LaRu2As2 (lanthanum ruthenium arsenide) [I4/mmm, #139] was studied in PBEsol, where its elastic constant C33 equals 102.9 GPa, its elastic constant C44 equals 64.03 GPa, its Hill-averaged Poisson ratio equals 0.272, its longitudinal wave speed c_L in a polycrystal equals 4.729 km/s, its transverse acoustic velocity v_T in polycrystalline form equals 2.645 km/s and its Debye characteristic temperature from elastic data equals 332.5 K.

zinc-blende CdS was studied in r2SCANh, where its elastic constant C33 equals 74.6 GPa, its elastic constant C44 equals 26.2 GPa and its elastic constant C66 equals 26.2 GPa.

Ru2PtNiN (ruthenium platinum nickel nitride) [P4/mmm, #123] (at 10 GPa) was studied in r²SCAN, where its elastic constant C33 equals 454.4 GPa, its elastic constant C44 equals 102.2 GPa, its Hill-averaged Poisson ratio equals 0.342, its longitudinal wave speed c_L in a polycrystal equals 6.058 km/s, its transverse acoustic velocity v_T in polycrystalline form equals 2.968 km/s and its Debye characteristic temperature from elastic data equals 436.5 K.

Within rVV10, Ti3S3Se2Te [R3] is found to have an elastic constant C33 of 42.52 GPa, an elastic constant C44 of 10.78 GPa and a Hill-averaged Poisson ratio of 0.247.

HfNiCuSi2 (hafnium nickel copper silicide) [I-4m2, #119] was studied in PBEsol, where its elastic constant C33 equals 288.8 GPa, its elastic constant C44 equals 101.5 GPa, its Hill-averaged Poisson ratio equals 0.292, its longitudinal wave speed c_L in a polycrystal equals 5.772 km/s, its transverse acoustic velocity v_T in polycrystalline form equals 3.127 km/s and its Debye characteristic temperature from elastic data equals 436.2 K.

C2 Si1 Ti2 W1 [P-6m2, #187] was studied in PBEsol, where its elastic constant C33 equals 370.6 GPa, its elastic constant C44 equals 181.9 GPa, its Hill-averaged Poisson ratio equals 0.244, its longitudinal wave speed c_L in a polycrystal equals 7.297 km/s, its transverse acoustic velocity v_T in polycrystalline form equals 4.249 km/s and its Debye characteristic temperature from elastic data equals 618.4 K.

Within vdW-DF-cx, H2 Hf1 Se1 [R3m, #160] is found to have an elastic constant C33 of 255.4 GPa, an elastic constant C44 of 57.94 GPa, a Hill-averaged Poisson ratio of 0.230, a longitudinal wave speed c_L in a polycrystal of 4.934 km/s, a transverse acoustic velocity v_T in polycrystalline form of 2.921 km/s and a Debye characteristic temperature from elastic data of 423.0 K.

Within PBEsol, Cd3 Mg3 S5 Te1 [P3m1, #156] is found to have an elastic constant C33 of 83.36 GPa, an elastic constant C44 of 13.89 GPa, a Hill-averaged Poisson ratio of 0.363, a longitudinal wave speed c_L in a polycrystal of 4.431 km/s, a transverse acoustic velocity v_T in polycrystalline form of 2.054 km/s and a Debye characteristic temperature from elastic data of 235.5 K.

Within PBEsol, MgAg2GeS4 [P-42m] is found to have an elastic constant C33 of 80.61 GPa, an elastic constant C44 of 26.08 GPa, a Hill-averaged Poisson ratio of 0.373, a longitudinal wave speed c_L in a polycrystal of 4.594 km/s, a transverse acoustic velocity v_T in polycrystalline form of 2.069 km/s and a Debye characteristic temperature from elastic data of 248.7 K.

θ-CuAl2 was studied in HSEsol, where its elastic constant C33 equals 220 GPa, its elastic constant C44 equals 14.7 GPa and its elastic constant C66 equals 59.7 GPa.

Within PBEsol, As1 S2 Sb1 Sc4 [R-3m, #166] (1 + 1 superlattice) is found to have an elastic constant C33 of 150.3 GPa, an elastic constant C44 of 77.94 GPa, a Hill-averaged Poisson ratio of 0.245, a longitudinal wave speed c_L in a polycrystal of 5.990 km/s, a transverse acoustic velocity v_T in polycrystalline form of 3.480 km/s and a Debye characteristic temperature from elastic data of 427.7 K.

lillianite (Pb3Bi2S6) was studied in revPBE+D3, where its elastic constant C33 equals 98.0 GPa, its elastic constant C44 equals 11.9 GPa and its elastic constant C66 equals 41.9 GPa.

Within rev-vdW-DF2, Fe2As (iron arsenide) [P4/nmm, #129] is found to have an elastic constant C33 of 306 GPa, an elastic constant C44 of 23.1 GPa and an elastic constant C66 of 56.6 GPa.

Within PBEsol, Cl6 Ge1 K2 [I4/m, #87] is found to have an elastic constant C33 of 18.58 GPa, an elastic constant C44 of 5.44 GPa, a Hill-averaged Poisson ratio of 0.331, a longitudinal wave speed c_L in a polycrystal of 2.897 km/s, a transverse acoustic velocity v_T in polycrystalline form of 1.455 km/s and a Debye characteristic temperature from elastic data of 165.1 K.

Within r2SCAN+D4, Ti3SiC2 MAX phase is found to have an elastic constant C33 of 380 GPa, an elastic constant C44 of 162 GPa and an elastic constant C66 of 148 GPa.

Rb2Sn2SbBi [P3m1] was studied in r²SCAN, where its elastic constant C33 equals 33.61 GPa, its elastic constant C44 equals 13.92 GPa, its Hill-averaged Poisson ratio equals 0.255, its longitudinal wave speed c_L in a polycrystal equals 2.809 km/s, its transverse acoustic velocity v_T in polycrystalline form equals 1.612 km/s and its Debye characteristic temperature from elastic data equals 155.6 K.

AlAs [P42/mnm] was studied in r²SCAN, where its elastic constant C33 equals 146.7 GPa, its elastic constant C44 equals 34.30 GPa, its Hill-averaged Poisson ratio equals 0.349 and its empirically estimated Vickers hardness equals 3.538 GPa. In the lab, AlAs (F-43m) shows a Poisson's ratio of 0.27. In the lab, AlAs (zincblende, F-43m) shows a Vickers hardness of 5 GPa.

W2RuPt2Si4 [P3m1] was studied in r²SCAN, where its elastic constant C33 equals 290.8 GPa, its elastic constant C44 equals 20.72 GPa, its Hill-averaged Poisson ratio equals 0.408, its longitudinal wave speed c_L in a polycrystal equals 4.773 km/s, its transverse acoustic velocity v_T in polycrystalline form equals 1.882 km/s and its Debye characteristic temperature from elastic data equals 249.7 K.

Al2O3 [P63/mmc] was studied in LC-ωPBE, where its elastic constant C33 equals 428.3 GPa, its elastic constant C44 equals 153.1 GPa, its Hill-averaged Poisson ratio equals 0.278, its longitudinal wave speed c_L in a polycrystal equals 10.43 km/s, its transverse acoustic velocity v_T in polycrystalline form equals 5.781 km/s and its Debye characteristic temperature from elastic data equals 922.6 K. Measurements on Al2O3 (R-3c) find a longitudinal speed of sound of 10.85 km/s (Voigt-Reuss-Hill average of measured elastic constants). Measurements on Al2O3 (corundum, R-3c) find a Debye temperature of 1030 K (from elastic constants, from room-temperature mean sound velocity). Measurements on Al2O3 (α, R-3c) find a Poisson's ratio of 0.27 (ceramic, ~99% pure). Measurements on Al2O3 (α-Al2O3, R-3c) find a transverse speed of sound of 6.402 km/s (298 K, adiabatic, Hill average of single-crystal constants, resonance).

TiSnPtSe6 (titanium tin platinum selenide) [P3m1, #156] was studied in rVV10, where its elastic constant C33 equals 39.66 GPa, its elastic constant C44 equals 11.09 GPa and its Hill-averaged Poisson ratio equals 0.289.

Cs5 Cu1 O2 Te1 [P4/mmm, #123] was studied in r²SCAN, where its elastic constant C33 equals 34.34 GPa, its elastic constant C44 equals 4.83 GPa, its Hill-averaged Poisson ratio equals 0.336, its longitudinal wave speed c_L in a polycrystal equals 2.605 km/s, its transverse acoustic velocity v_T in polycrystalline form equals 1.294 km/s and its Debye characteristic temperature from elastic data equals 128.6 K.

skutterudite CoAs3 [Im-3] was studied in r²SCAN, where its elastic constant C33 equals 270 GPa, its elastic constant C44 equals 89.2 GPa and its elastic constant C66 equals 89.2 GPa.

Within r2SCANh, Er [P6_3/mmc, #194] (remark: perhaps far from converged in the k-mesh) is found to have an elastic constant C33 of 97.2 GPa, an elastic constant C44 of 34.2 GPa and an elastic constant C66 of 32.6 GPa. As measured, it has a C33 of 84.7 GPa (295 K, measured values compiled by Hearmon) and a C44 of 26.45 GPa (hcp, 300 K, adiabatic).

Within HSE06, B2 C1 V5 [I4/mcm, #140] is found to have an elastic constant C33 of 524.5 GPa, an elastic constant C44 of 232.3 GPa and a Hill-averaged Poisson ratio of 0.195.

Within r2SCANh, rutile-type MnF2 is found to have an elastic constant C33 of 174 GPa, an elastic constant C44 of 29.8 GPa and an elastic constant C66 of 74.6 GPa. In experiments on it, the C33 is 165.3 GPa (295 K, average of earlier room-temperature measurements), the C44 is 32.01 GPa (single crystal, 200 K, ultrasonic velocity) and the C66 is 72.08 GPa (rutile, single crystal, 300 K, ultrasonic velocity).

Within vdW-DF3-opt2, LaRhP (lanthanum rhodium phosphide) [P6_3/mmc, #194] is found to have an elastic constant C33 of 152.8 GPa, an elastic constant C44 of 38.31 GPa, a Hill-averaged Poisson ratio of 0.348, a longitudinal wave speed c_L in a polycrystal of 4.869 km/s, a transverse acoustic velocity v_T in polycrystalline form of 2.348 km/s and a Debye characteristic temperature from elastic data of 287.4 K.

VNb3C2N2 [P3m1] was studied in r²SCAN, where its elastic constant C33 equals 784.1 GPa, its elastic constant C44 equals 114.0 GPa, its Hill-averaged Poisson ratio equals 0.269, its longitudinal wave speed c_L in a polycrystal equals 8.348 km/s, its transverse acoustic velocity v_T in polycrystalline form equals 4.692 km/s and its Debye characteristic temperature from elastic data equals 706.5 K.

Within HSE06, CaSc2TiO6 (calcium scandium titanium oxide) [R-3, #148] is found to have an elastic constant C33 of 139.8 GPa, an elastic constant C44 of 38.81 GPa, a Hill-averaged Poisson ratio of 0.253, a longitudinal wave speed c_L in a polycrystal of 7.667 km/s, a transverse acoustic velocity v_T in polycrystalline form of 4.409 km/s and a Debye characteristic temperature from elastic data of 617.2 K.

intermetallic Zr4AgCu [P4/mmm, #123] was studied in PBEsol, where its elastic constant C33 equals 144.8 GPa, its elastic constant C44 equals 69.05 GPa, its Hill-averaged Poisson ratio equals 0.333, its longitudinal wave speed c_L in a polycrystal equals 4.790 km/s, its transverse acoustic velocity v_T in polycrystalline form equals 2.400 km/s and its Debye characteristic temperature from elastic data equals 297.1 K.

cubic SnTe was studied in r2SCAN+D3, where its elastic constant C33 equals 136 GPa, its elastic constant C44 equals 18.4 GPa and its elastic constant C66 equals 18.4 GPa. Experimentally, SnTe (Fm-3m) has a C44 of 11.33 GPa (rock salt, 300 K).

Within HSE06, rock-salt RbBr [Fm-3m] is found to have an elastic constant C33 of 29.2 GPa, an elastic constant C44 of 4.3 GPa and an elastic constant C66 of 4.3 GPa. As measured, it has a C44 of 3.85 GPa (rock salt, single crystal).

Within PBEsol, Sc3Au2Cu [P4/mmm] is found to have an elastic constant C33 of 150.6 GPa, an elastic constant C44 of 56.18 GPa, a Hill-averaged Poisson ratio of 0.333, a longitudinal wave speed c_L in a polycrystal of 4.275 km/s, a transverse acoustic velocity v_T in polycrystalline form of 2.138 km/s and a Debye characteristic temperature from elastic data of 271.8 K.